[an optimally tuned hybrid with spin-orbit coupling] Mg3SbN (Pm-3m): calculated band gap = 1.4 eV [measured: Mg3SbN (Pm-3m): smallest direct gap 1.3 eV (film, 295 K, optical absorption onset)]
[HSE06 hybrid DFT] K2LiSb (R3m, No. 160): calculated band gap = 1.1 eV
[DFT (PBEsol)] V4W (I4/m, No. 87): calculated band gap = 0.0 eV
[HSE06 hybrid DFT] PbCu(CO3)2 (P-1, No. 2): calculated band gap = 3.5 eV